AgCoF3 (space group P-1) | HSE06 hybrid DFT | theoretical lowest direct bandgap 3.01 eV
2H-WS2 (space group P63/mmc) | GW (G0W0 from r2SCAN) | theoretical lowest direct bandgap 2.26 eV | quasiparticle weight at the valence band maximum 0.77 | Z(CBM) 0.78 | theoretical energy gap including spin-orbit interaction 1.50 eV | theoretical smallest direct gap including spin–orbit coupling (SOC) 2.06 eV [experimental value: smallest direct gap = 1.97 eV (spectroscopic ellipsometry), band gap = 1.35 eV (indirect)]
Na4Sr3P4 (space group Immm) | HSE06 hybrid DFT | theoretical lowest direct bandgap 1.04 eV | theoretical energy gap including spin-orbit interaction 0.83 eV
AgMnCl5 (space group Cc) | HSE06 hybrid DFT | theoretical lowest direct bandgap 1.54 eV
C7H9NO (space group P21/c, monoclinic) | r2SCAN+rVV10 | theoretical lowest direct bandgap 3.25 eV
Ba2 Co1 O6 Te1 (space group C2/m, monoclinic) | HSE06 hybrid DFT | theoretical lowest direct bandgap 3.37 eV | theoretical energy gap including spin-orbit interaction 3.37 eV
Br6 Cr1 Tl1 Y1 (space group C2, monoclinic) | HSE06 hybrid DFT | theoretical lowest direct bandgap 2.91 eV | theoretical energy gap including spin-orbit interaction 2.87 eV
Ac2 O5 Ra2 (space group Cmce, orthorhombic) | HSE06 hybrid DFT | theoretical lowest direct bandgap 4.49 eV | ρ 9.48 g cm⁻³ | E_compound − E_competing phases 48 meV atom⁻¹
Ca1 Fe2 O4 (space group Fd-3m, cubic) | HSE06 hybrid DFT | theoretical lowest direct bandgap 3.43 eV [experimental value: Ca1 Fe2 O4 (Pnma): band gap = 1.9 eV (p-type)]
SrCl6F2 (space group P-1) | HSE06 hybrid DFT | theoretical lowest direct bandgap 3.06 eV | theoretical energy gap including spin-orbit interaction 3.03 eV
H1 K1 O3 Si1 (space group Cmce, orthorhombic) | HSE06 hybrid DFT | theoretical lowest direct bandgap 6.72 eV | theoretical energy gap including spin-orbit interaction 6.63 eV
CsPbPuS3 (space group P21/m) | HSE06 hybrid DFT | theoretical lowest direct bandgap 2.03 eV
PbLaBi3Si3O13 (space group P63) | HSE06 hybrid DFT | theoretical lowest direct bandgap 5.10 eV
Mg2SiTe4 (space group Pnma) | HSE06 hybrid DFT | theoretical lowest direct bandgap 1.61 eV | theoretical energy gap including spin-orbit interaction 1.47 eV | theoretical smallest direct gap including spin–orbit coupling (SOC) 1.47 eV
Ba1 F10 Zr2 (space group C2/c, monoclinic) | r2SCAN meta-GGA | theoretical lowest direct bandgap 6.80 eV
Mg1 Te1 (space group F-43m, cubic) | HSE06 hybrid DFT | theoretical lowest direct bandgap 3.33 eV [experimental value: band gap = 3.5 eV (quoted in the Experimental column of Table 1)]